When Y2PdN2 [I4/mmm] is calculated with HSE06, the calculated band gap is 0.00 eV.
When CuGeSi3 [P-3m1] is calculated with SCAN, the calculated band gap is 0.00 eV.
When K2TlIn3Br6 [C2] is calculated with DSH, the calculated band gap is 3.59 eV.
When RbNa2As [Pmmn] is calculated with r2SCAN+rVV10, the calculated band gap is 0.45 eV.
We ran HSE06 on V6InGa [Pm-3] and found that its calculated band gap is 0.00 eV.
When Rb2Cr2TiSe6 [C2/m] is calculated with HSE06, the calculated band gap is 1.24 eV.
When the (11-20) surface of TbGa2 [P6/mmm] (4.2 Å thick film) is calculated with PBEsol, the calculated band gap is 0.00 eV.
We ran TASK on CH4N2Se [Pmc21] and found that its calculated band gap is 3.99 eV.
When RbLiZnBr4 [P21/m] is calculated with r2SCAN+rVV10, the calculated band gap is 4.05 eV.
When NaBiS2 [R-3m] (started as R-3m) is calculated with GW (G₀W₀@PBE), the calculated band gap is 2.14 eV. Experimentally, NaBiS2 (alloy, Fm-3m) has a band gap of 1.4 eV (nanostructure, optical absorption).
When SrMgSe2 [R3m] is calculated with LDA, the calculated band gap is 2.13 eV.
We ran HSE06 on MgSc6S8 [Fm-3m] and found that its calculated band gap is 0.00 eV.